Li3Pt2Bi2 (space group R3m) by r2SCAN+rVV10 -> ρ 10.59 g cm⁻³, signed distance to the hull of all other phases (positive above) 18 meV per atom, E_coh 3.69 eV atom⁻¹, D(EF) 0.37 per eV per atom
LiBF₄ (space group C222₁) by r2SCAN, of the electrons alone, at long wavelengths -> index of refraction (n) 1.279, birefringence Δn 0.001
Bi2Ga3Te6 (space group P-3m1), temperature: 300 by Boltzmann equation in r2SCAN+rVV10 -> lattice thermal conductivity (κxx + κyy + κzz)/3 at 300 K (r2SCAN, BTE) 3.39 W/m·K, mean fractional phonon linewidth ⟨Γ/ω⟩ at T = 300 K from vdW-corrected r²SCAN 1.6 %, fractional contribution of intermode tunnelling to κph at T = 300 K from the phonon Boltzmann equation in r2SCAN 3 %
VLa₂CaO₆ (space group P2₁/c), double counting: following, kelvin: 600 by PBEsol+DMFT at 600 K, paramagnetic -> paramagnetic DFT+DMFT gap 0.5 eV, largest long-lived local moment along one axis in paramagnetic DMFT 1.0 Bohr magnetons, largest equal-time local moment ⟨m_z²⟩^(1/2) from dynamical mean-field theory (DMFT) 1.53 Bohr magnetons
Ni₂ZrSe (space group P6₃/mmc) by PBE -> heat of formation -0.51 eV atom⁻¹
GaInN₂ (space group P4̄m2), under biaxial strain of -3% in the (001) plane, other dimensions fixed by GW (G0W0@PBE) -> calculated lowest direct band-gap energy E_dir 0.966 eV; vs lab value: In0.5Ga0.5N (alloy, wurtzite, P63mc): band gap = 1.75 eV (film, 295 K, optical absorption)
rutile GeO₂ (space group P4₂/mnm), at a pressure of 4 GPa by PBEsol -> direction-averaged hole mass mh (harmonic mean) 1.241 m0, arithmetic mean of the Voigt and Reuss shear moduli 137.1 GPa, Hill-averaged Young's modulus 348.3 GPa, C11 319.1 GPa, C12 201.3 GPa; vs lab value: GeO2 (P42/mnm) at ambient pressure: C12 = 188.2 GPa (single crystal, ultrasonics); GeO2 (rutile structure, P42/mnm) at ambient pressure: shear modulus = 150.8 GPa (298 K, isotropic average), C11 = 337.2 GPa (298 K); GeO2 (tetragonal, P42/mnm) at ambient pressure: Young's modulus = 378 GPa (isotropic average)
β-Si3N4 (space group P63/m), started as P63 by PBEsol -> calculated electronic band gap 4.18 eV; vs lab value: Si3N4 (amorphous): band gap = 5.0 eV (stoichiometric)
Au₂S (space group Pn3̄m), +1% equibiaxial strain in (001) by PBEsol+D3 -> E_strained − E_unstrained 0.093 meV per atom, avg. in-plane stress (+ = tension) 0.060 GPa
Fe₂ZnGeO₆ (space group R3) by r2SCAN+U, at 0 K, by one route -> spontaneous polarisation 106.8 μC cm⁻²
KCs₃Br₄ (space group Pm3̄m) by PBE -> bulk modulus 11 GPa
SrAlTcO6 (space group F-43m) by PBEsol -> ρ 4.84 g cm⁻³
V₂CrO₃ (space group P4/mmm) by PBE -> ρ 5.62 g cm⁻³, signed distance to the hull of all other phases (positive above) 78 meV per atom, E_coh 5.86 eV atom⁻¹, D(EF) 0.54 per eV per atom
LiH (space group Fm3̄m) by vdW-DF-cx -> V/N 8.3 A^3/atom; vs lab value: volume = 8.16 Å³/atom (diffraction)
GaTeCl (space group Pnnm) by r2SCAN+rVV10 -> calculated Kane energy at the minimum direct band gap 6.39 eV
MnS (space group Pbcm) by HSE06 -> calculated direct band gap 2.78 eV
TlPd₂Mg (space group Fm3̄m) by r2SCAN -> ρ 10.67 g cm⁻³, signed distance to the hull of all other phases (positive above) 26 meV per atom, E_coh 3.45 eV atom⁻¹, D(EF) 0.36 per eV per atom
GeSi₃H, 2D slab, Cl substitution at the outermost H sites by HSE06@PBE -> calculated electronic band gap 1.09 eV
TaLu₃N₄ (space group Pm3̄m) by r2SCAN -> magnetic moment 0.00 μ_B/atom
NpUSe₅ (space group Pmmn) by r2SCAN (remark: the magnetic order is undecided) -> largest local moment 3.64 Bohr magnetons, net magnetization 0.41 T, abs((N_↑ − N_↓)/(N_↑ + N_↓)) at EF 73 %, energy advantage of parallel spin alignment over the best alternative arrangement 1 meV per magnetic atom
Lu2Y2Ge3 (space group I213) by r2SCAN -> V/N 23.7 A^3/atom
GeReO₄ (space group C2/m) by r2SCAN -> ρ 8.83 g cm⁻³, signed distance to the hull of all other phases (positive above) 64 meV per atom, E_coh 5.46 eV atom⁻¹
rock-salt ZrN(110) surface (space group Fm3̄m), 4.8 Å thick by SevenNet-0 (machine-learned potential) -> surface energy γ 2.31 J/m²
TaZrGe₂ (space group R3̄m) by PET-OMAD-S (machine-learned potential) -> lowest optical phonon frequency at Γ (imaginary shown as negative) 120.2 cm^-1